Computed values

ZrSnSe<sub>4</sub> [#12], two-dimensional structure, thickness of 2 layers by r2SCAN+D3(BJ) => cleavage energy E<sub>cl</sub> 0.3 J m-2
LaZnSn<sub>2</sub> [#129] by DFT-r2SCAN => interband contribution to ε<sub>2</sub> at 3 eV 19, interband contribution to ε<sub>2</sub> at 5 eV 7.0
potassium metaperiodate (KIO<sub>4</sub>) [#88] by DFT-HSE06 => calculated E<sub>g</sub>^dir 4.45 eV, calculated energy gap including spin-orbit interaction 4.45 eV, calculated minimum vertical band gap in the presence of SOC 4.45 eV
Sb<sub>3</sub>Al<sub>2</sub>N<sub>5</sub> [#119], with the lattice vectors of In<sub>3</sub>Al<sub>2</sub>N<sub>5</sub> by DFT-HSE06 => lowest optical phonon frequency at Γ (imaginary shown as negative) -217.3 1/cm
alpha-Hf2O(PO4)2 [C2/m], at 600 K by DFT-r2SCAN => wavenumber below which vibrational modes carry 50% of the heat current 63 1/cm, wavenumber below which vibrational modes carry 90% of the heat current 174 1/cm
La<sub>2</sub>Cu<sub>2</sub>Ga<sub>3</sub> [#12] by DFT-r2SCAN => atomic volume 20 Å^3/atom
Al<sub>3</sub>NPAs [#44] by DFT-r2SCAN => lowest optical phonon frequency at Γ (imaginary shown as negative) 112.7 1/cm, average κ<sub>L</sub> at room temperature 25.45 W/mK, isotopically pure lattice thermal conductivity κ<sub>pure</sub> at room temperature, averaged over x, y and z 25.45 W/mK
cubic CABB by HSE06+D3 => polycrystalline shear modulus G 10.3 GPa, isotropic Young's modulus 27.3 GPa, ν (polycrystalline) 0.328, C<sub>11</sub> 46.8 GPa, C<sub>12</sub> 16.2 GPa, C<sub>13</sub> 16.2 GPa; vs lab value: Young's modulus = 22.6 GPa, C11 = 44.5 GPa (by inelastic x-ray scattering, on a single crystal), C12 = 19.4 GPa (single crystal, 293 K, Brillouin light scattering)
ScZrSi [#129] by DFT-r2SCAN => 3d-projected electron count per Sc site in the occupied bands 1.7, band center ε_3d − E<sub>F</sub> of occupied Sc states -1.65 eV, 4d-projected electron count per Zr site in the occupied bands 3.2, band center ε_4d − E<sub>F</sub> of occupied Zr states -1.64 eV, 3p-projected electron count per Si site in the occupied bands 3.3, band center ε_3p − E<sub>F</sub> of occupied Si states -2.38 eV
YTe<sub>2</sub> [#129] by r2SCAN + spin-orbit coupling (remark: The undoped crystal's own electrons and holes change the coefficient by 10 μV/K or more up to 10²⁰ per cm³ at 300 K, up to 10²¹ at 600 K and up to 10²¹ at 900 K, and the second set's often at heavier doping and lower temperature too. Those values hang on the overlap, and on giving electrons and holes the same relaxation time. r2SCAN can close a real gap) => Seebeck coefficient S (undoped, DOS scattering, 300 K) 6 μV/K, Seebeck coefficient S (undoped, DOS scattering, 600 K) 10 μV/K, Seebeck coefficient S (undoped, DOS scattering, 900 K) 12 μV/K
Ta<sub>2</sub>InC [#194] by DFT-r2SCAN => atomic volume 16 Å^3/atom
ordered Hf<sub>2</sub>Te<sub>0.5</sub>S<sub>0.5</sub> [#164] by isotropic Eliashberg theory in r2SCAN => r2SCAN superconducting transition temperature from isotropic Eliashberg theory 0.0 K
orthorhombic SrHfO<sub>3</sub>(010) on top of cubic ZnAl<sub>2</sub>O<sub>4</sub>(100), coincidence cell 2 by r2SCAN+rVV10 with HSE06 band edges => band offset VBM(SrHfO<sub>3</sub>) − VBM(ZnAl<sub>2</sub>O<sub>4</sub>) 1.40 eV, band offset CBM(SrHfO<sub>3</sub>) − CBM(ZnAl<sub>2</sub>O<sub>4</sub>) 1.10 eV
LaIrPtP<sub>2</sub> [#129] by DFT-r2SCAN => stiffness coefficient c<sub>11</sub> 252 GPa, stiffness coefficient c<sub>12</sub> 114 GPa, stiffness coefficient c<sub>13</sub> 128 GPa, stiffness coefficient c<sub>33</sub> 272 GPa, stiffness coefficient c<sub>44</sub> 79.7 GPa, stiffness coefficient c<sub>66</sub> 48.0 GPa
C15H5BBr2Cl4F2N2O [P-1] by r2SCAN+rVV10 => mean C Bader volume 9.5 Å^3, mean H Bader volume 6.4 Å^3, mean B Bader volume 1.2 Å^3, mean O Bader volume 12.4 Å^3, mean N Bader volume 11.7 Å^3, mean Br Bader volume 34.0 Å^3
ordered Ga<sub>0.25</sub>Al<sub>0.75</sub>N [#8], Ga vacancy by r2SCAN with HSE06 band edges => unpaired-electron count n<sub>unp</sub> at a net charge of +3 0.00, unpaired-electron count n<sub>unp</sub> at a net charge of +1 0.00, unpaired-electron count n<sub>unp</sub> at a net charge of 0 3, unpaired-electron count n<sub>unp</sub> at a net charge of -1 2, unpaired-electron count n<sub>unp</sub> at a net charge of -2 1, unpaired-electron count n<sub>unp</sub> at a net charge of -3 0.00
LiCaSb [Pnma], holes by r2SCAN + spin-orbit coupling (remark: The undoped crystal's own electrons and holes change the coefficient by 10 μV/K or more up to 10¹⁸ per cm³ at 900 K, and the second set's often at heavier doping and lower temperature too. Those values hang on the gap, and on giving electrons and holes the same relaxation time. r2SCAN usually makes a gap too narrow. HSE06 gives these bands a gap of 1.06 eV) => S at carrier concentration 1e+18 cm⁻³ and T = 600 K 453 μV/K, S at carrier concentration 1e+19 cm⁻³ and T = 600 K 264 μV/K, S at carrier concentration 1e+20 cm⁻³ and T = 600 K 121 μV/K
La<sub>2</sub>Y<sub>3</sub> [#166] by DFT-r2SCAN => stiffness coefficient c<sub>11</sub> 68.7 GPa, stiffness coefficient c<sub>12</sub> 17.5 GPa, stiffness coefficient c<sub>13</sub> 10.7 GPa, stiffness coefficient c<sub>33</sub> 68.8 GPa, stiffness coefficient c<sub>44</sub> 21.5 GPa, stiffness coefficient c<sub>14</sub> -11.8 GPa
MoRh8 [I4/mmm] by DFT-r2SCAN => compression modulus 283 GPa
Cu<sub>2</sub>HgSnTeS<sub>3</sub> [#8], conduction-band electrons by HSE06 + spin-orbit coupling => maximum power factor divided by relaxation time at room temperature 1.9 ×10¹⁰ W/(m K² s), maximum power factor divided by relaxation time at 600 K 6.7 ×10¹⁰ W/(m K² s), maximum power factor divided by relaxation time at 900 K 14 ×10¹⁰ W/(m K² s)
In<sub>2</sub>GaAsSb<sub>2</sub> [#115] by DFT-r2SCAN => lowest optical phonon frequency at Γ (imaginary shown as negative) 34.53 1/cm
Li3TbBi2S6 [C2/m] by DFT-r2SCAN => E<sub>f</sub> -1.3 eV/atom
Be(0001)/MgF<sub>2</sub>(101) by r2SCAN+rVV10 (remark: this method failed a lab check: a work of adhesion's change between two substrates) => work of separation W<sub>sep</sub> 0.34 J m-2, work of adhesion (lesser of the work of separation and twice the metal surface energy) 0.34 J m-2, contact angle 146 deg
Zn3BeTe4 [P-43m], interstitial Te by DFT-HSE06 => ε(2+/+) − E<sub>v</sub> 0.03 eV, E<sub>c</sub> − ε(2+/+) 2.75 eV, ε(+/0) − E<sub>v</sub> 0.30 eV, E<sub>c</sub> − ε(+/0) 2.48 eV, ε(0/2-) − E<sub>v</sub> 2.10 eV, E<sub>c</sub> − ε(0/2-) 0.68 eV